Q: What does rev-vdW-DF2 give for 2H-stannic sulfide (pressure: 4.5 GPa) (remark: doubtful: two programs disagree under rev-vdW-DF2)?
A: The κ_L,c(300 K) is 4.516 W/m·K.
When SnS2 (P-3m1) is measured, the thermal conductivity is 3.45 W/(m K) (nanostructure, 16 nm, in the basal plane, 295 K, microfabricated thermoelectric measurement platform).

Task: estimate the r2SCAN result for tetragonal CsMgP (P4/nmm) (remark: doubtful: two programs disagree under PBEsol).
Answer: κ_L,c(300 K) 1.055 W/m·K

Q: What does PBEsol give for CdHgZn3Te5 (R3m) (remark: doubtful: the k-mesh, or the interpolation on it, may be too coarse)?
A: The κ_L,c(300 K) is 1.598 W/m·K.

Q: What does PBEsol give for rhombohedral Al₂B₃N₅ (R3m) (-0.75% equibiaxial strain in (0001)) (remark: doubtful)?
A: The κ_L,c(300 K) is 45.10 W/m·K.